First-principles data

compound, symmetry, case, method, remark, result, experiment
orthorhombic Th2SrRaO6, Pmc2_1, -, r²SCAN, -, density 8.08 g/cm³; energy above competing phases 53 meV/atom; cohesive energy 6.80 eV/atom, -
rock-salt BaTe, -, +1% biaxial strain in the (110) plane, LDA, -, calculated smallest direct gap 1.669 eV, -
monoclinic LiNa2F3, C2/m, -, GGA-PBEsol, -, net moment 0.00 μB per atom, -
antifluorite Rb2Se, -, at 1 GPa, PBEsol+D3+SOC, -, mean electron mass 0.31 electron masses, -
tetragonal TlNaF4, I4_1/amd, -, r²SCAN, -, net moment 0.00 μB per atom, -
YCuTe2, P3m1, temperature: 300, "Boltzmann equation in PET-MAD, on a structure that the potential relaxed and DFT didn't", -, "mean lattice thermal conductivity at 300 K by the Boltzmann equation in a learned potential 4.10 W/(m K); lattice thermal conductivity in its best direction at 300 K by the Boltzmann equation in a learned potential 4.50 W/(m K); lattice thermal conductivity in its worst direction at 300 K by the Boltzmann equation in a learned potential 3.29 W/(m K); ratio of the best direction's lattice thermal conductivity to the worst's at 300 K by the Boltzmann equation in a learned potential 1.37; mean lattice thermal conductivity with one isotope of each element at 300 K by the Boltzmann equation in a learned potential 4.13 W/(m K); mean width of the phonons, as a share of their frequency, at 300 K by the Boltzmann equation in a learned potential 1.7 %", -
α-CsCl, Pm-3m, -, GGA-PBEsol, -, volume 33.7 Å³ per atom, volume 35.04 Å³/atom (diffraction)
ScAl2N3, I-4m2, -1.5% uniaxial strain along [110], HSE06, -, calculated band gap 3.64 eV, -
LaIrSiN, P4/nmm, -, r²SCAN, -, net moment 0.00 μB per atom, -
trigonal ScNaSe2, P-3m1, -, r²SCAN, -, energy of formation -1.82 eV per atom, -
orthorhombic AgSrAsO4, Cmcm, -, HSE06, -, net moment 0.00 μB per atom, -
monoclinic InMnCaO4, C2, "double counting: following, kelvin: 600", "PBEsol+DMFT at 600 K, paramagnetic", -, paramagnet's gap by DMFT 1.8 eV; paramagnet's largest lasting local moment along one axis by DMFT 3.9 μB; largest instantaneous local moment along one axis by DMFT 4.00 μB, -
orthorhombic TlOCN, Ima2, -, rev-vdW-DF2, -, volume 17.7 Å³ per atom, -
CrVN2, Pmm2, -, r2SCAN+rVV10, the magnetic order is undecided, largest atomic moment 2.22 μB; magnetisation 0.00 T; size of the spin polarisation at Fermi level 0.0 %; lead of parallel spins over the best other order -211 meV per magnetic atom, -
H-phase Ti2CS, -, -, GGA-PBEsol, -, resistivity at 300 K 14.8 μΩ cm, "resistivity 52 μΩ cm (211 MAX phase, 300 K)"
NbSeS2, P-1, -, r2SCAN+rVV10, -, calculated least direct gap 0.34 eV, -
orthorhombic Sr2AsF, Pmmn, -, r²SCAN, -, net moment 0.00 μB per atom, -
trigonal ordered GaTe0.25Se0.25S0.5, P3m1, -, PBE+D3(BJ), doubtful: the gap is so narrow that the bands may be inverted, mean electron mass 0.15 electron masses, -
antifluorite Na2S, Fm-3m, -3% biaxial strain in the (110) plane, GGA-PBEsol, -, volume 21.9 Å³ per atom, unstrained Na2S (Fm-3m): volume 23.39 Å³/atom (diffraction)
In3AlO6, R3, -, MACE-MPA-0 (machine-learned potential), -, energy of formation -2.04 eV per atom, -
hexagonal Al3Mo2B10, P6/mmm, -, r²SCAN, -, logarithmic mean energy of the phonons that couple in r2SCAN 27.4 meV; London penetration depth without defects in r2SCAN 55 nm; coherence length without defects in r2SCAN 38 nm; spread of the superconducting gap over the Fermi surface in r2SCAN 58 %; product of λ and the phonons' mean square energy in r2SCAN 1459 meV², -
tetragonal NiPtSi2, P4mm, "point defect Fe_Pt, 1 in 8", GGA-PBEsol, doubtful, substitution energy -0.14 eV, -
rhombohedral Ga2Ir5Sc3, R-3m, -, GGA-PBE, -, density 13.13 g/cm³; energy above competing phases 9 meV/atom; cohesive energy 6.25 eV/atom; states at Fermi level 0.08 per eV per atom, -
Cu2P2SeS, Cc, -, HSE06, -, calculated band gap 1.42 eV, -
monoclinic MnCuCsF5, C2/m, -, "a learned potential, on a structure that the potential relaxed and DFT didn't", -, "volume by a learned potential, on a structure that it relaxed and DFT didn't 14.76 Å³ per atom; formation energy by a learned potential, on a structure that it relaxed and DFT didn't -2.548 eV per atom; energy above rivals by a learned potential, on a structure that it relaxed and DFT didn't 47 meV per atom", -
orthorhombic RhOF, Pmn2_1, -, HSE06, -, calculated least direct gap 2.26 eV, -
InP, -, at 1 GPa, B3LYP, -, calculated smallest direct gap 1.844 eV, "InP (sphalerite, F-43m) at ambient pressure: band gap 1.3 eV"
orthorhombic ScYLi2O4, Pmc2_1, -, r²SCAN, -, density 3.89 g/cm³; energy above competing phases 41 meV/atom; cohesive energy 6.00 eV/atom, -
tetragonal AgLi4Cl5, I4/mmm, "temperature: 300, carriers: electrons, doping: 19", AMSET in r2SCAN with spin-orbit coupling, -, mobility of electrons at 300 K by AMSET 11 cm²/(V s); Seebeck coefficient with 10¹⁹ electrons per cm³ at 300 K by AMSET -230 μV/K, -
RbN3, P4/mmm, at 4 GPa, GGA-PBEsol, -, lowest optical phonon at the zone centre (negative if imaginary) 132.7 cm⁻¹, -
Sc2ZnSi2, P4/mbm, -, r²SCAN, -, density 4.09 g/cm³; cohesive energy 4.48 eV/atom; states at Fermi level 0.24 per eV per atom, -
anti-CdI2-type Ag2F, -, +1% uniaxial strain along [1-100], MACE-MPA-0 (machine-learned potential), -, lowest optical phonon at the zone centre (negative if imaginary) 78.89 cm⁻¹, -